Simulation summary

Experimentally, UO2 (Fm-3m) has a bulk modulus of 207 GPa (fluorite, high-pressure X-ray diffraction). DFT (LDA) gives uranium dioxide (Fm$\bar{3}$m) a bulk modulus B$_0$ of 237 GPa.
DFT-r2SCAN gives Gd$_4$Al$_4$O$_{11}$ (P1) a bulk modulus B$_0$ of 179 GPa.
r²SCAN+rVV10 predicts that ZrP$_2$Se$_6$ (P4$_2$/m) has a bulk modulus B$_0$ of 25 GPa.
PET-MAD-S 1.6 (machine-learned potential) gives Ag$_2$SnSSe$_2$ (Cmc2$_1$) a bulk modulus B$_0$ of 40 GPa.